[DFT-r2SCAN] Y2AlGe3 (space group Pnma), (101) surface, ending in Y over Al and Ge: WF = 3.6 eV
[DFT-r2SCAN] Ti₄Ge₂N₇ (space group P3̄m1, trigonal): incompressibility = 123 GPa
[DFT-PBEsol] Cs₂TlBr₃ (space group Immm, orthorhombic): incompressibility = 15 GPa
[vdW-DF3-opt1] Cu₃BiS₄ (space group I4̄2m, tetragonal), neutral point defect Vac_{Bi}, supercell size: 32 atoms, reference: pure elements (remark: doubtful: it includes the strain energy of another functional's geometry): E_f = 2.6 eV
[DFT-r2SCAN] Zn3In2Ga4 (space group Fmmm): abs. cross section per particle volume (small sphere in water, 400–700 nm) = 3.5 μm²/μm³, abs. cross section per particle volume (small sphere in water, 700–1350 nm) = 0.99 μm²/μm³
[DFT-r2SCAN] Ta5Nb4Pt (space group P4/mmm): imaginary part of the interband dielectric function at 3 eV = 15, imaginary part of the interband dielectric function at 5 eV = 18
[DFT-r2SCAN] lead aluminate (space group Ama2, orthorhombic): shortest Al–O bond length = 1.75 Å, shortest Pb–O bond length = 2.29 Å
[DFT-r2SCAN] RbMo3Se3 (space group P63/m), (0001) surface, 6.7 Å film: computed band-gap energy = 0.0 eV
[r²SCAN+rVV10] ZnTe(100)/InGaAs₂(001) [zincblende (100)] junction, lattice match 4 (remark: not checked against measurements): ΔE_v (film relative to the substrate) = 0.14 eV, ΔE_c (film relative to the substrate) = 1.49 eV
[DFT-r2SCAN] Ca2Pd4AuGa3 (space group P-4m2): L* (CIELAB colour) = 84, CIE a* = 1, colour coordinate b* = 11, metric chroma C*_ab = 11
[r²SCAN+rVV10] Ru(101̄0) on top of SrHBr(001) (remark: this method failed a lab check: work of separation): work of separation W_sep = 0.884 J m⁻²
[DFT-r2SCAN] Bi₄O₇ (space group P1̄, triclinic): average volume per atom = 16 A^3/atom [observed: volume = 15.47 Å³/atom (diffraction)]
[DFT-r2SCAN] SnGeO₄ (space group Cmmm, orthorhombic): r2SCAN band gap without spin-orbit coupling = 1.83 eV
[DFT-r2SCAN] Hf₄GaC₂Se (space group P6̄m2, hexagonal): 5d-projected local density of states at the Fermi level per eV per hafnium atom = 0.28, 4s-projected local density of states at the Fermi level per eV per gallium atom = 0.019, 4p-projected local density of states at the Fermi level per eV per gallium atom = 0.12, 2p-projected local density of states at the Fermi level per eV per carbon atom = 0.026, 4p-projected local density of states at the Fermi level per eV per selenium atom = 0.024
[PET-OMat-S (machine-learned potential)] Nb₂WB₆ (space group R3̄m, rhombohedral): incompressibility = 278 GPa
[r²SCAN+rVV10] Tl₂AuSbBr₆ (space group P1, triclinic): E_hull = 50 meV atom⁻¹, cohesive energy = 2.67 eV per atom, ρ = 6.10 g/cm^3, formation energy E_f calculated with spin–orbit coupling (SOC) = -0.602 eV per atom
[r²SCAN with HSE06 band edges] tantalum pentoxide (space group Cm, monoclinic), point defect Sm_{Ta}, Wyckoff position 2a at (0.48, 0, 0.45), chemical potentials most favourable to the defect: formation energy (E_F = E_g/2) = 3.02 eV
[r²SCAN+DMFT at 600 K with a fixed double counting] Ti₆Nb₃Mn₁₂AlSn₂ (space group P3̄m1, trigonal), double counting: fixed, bands: r2scan, kelvin: 600: spectral weight on magnetic ions normalised to the total at the poorer edge of the DMFT energy gap, assigned 0 if there is no gap or a broad band sets it = 0.00 %
[DFT-r2SCAN] Sc₃Ni₂ (space group I4/mmm, tetragonal): ρ = 4.73 g/cm^3, energy relative to competing phases = 34 meV atom⁻¹, cohesive energy = 4.63 eV per atom, N(E_F) = 0.79 per eV per atom
[DFT-r2SCAN] Ba₃Sr₅Ti₈O₂₄ (space group P4/mmm, tetragonal): mean Bader atomic volume of barium = 20.0 Å^3, mean Bader atomic volume of strontium = 15.5 Å^3, mean Bader atomic volume of titanium = 6.8 Å^3, mean Bader atomic volume of oxygen = 12.4 Å^3
[DFT-PBEsol] RbMnC3N3 (space group Fm-3m): ρ = 2.956 g/cm^3, mean nearest-neighbour distance = 1.571 Å, a-axis lattice constant = 9.938 Å, ⟨d_NN⟩ (Rb site, 24-fold coordination) = 3.563 Å
[DFT-HSE06] C₁₅H₁₁IO₄ (space group P1̄, triclinic): computed band-gap energy = 3.7 eV
[DFT (LDA)] Li₄Ba₂As₃P (space group Amm2, orthorhombic): ΔE_f = -0.9 eV per atom
[r²SCAN+D3(BJ)-ATM] LuInV₂O₈ (space group I4̄, tetragonal) (remark: doubtful): electron band mass = 1.53 m_0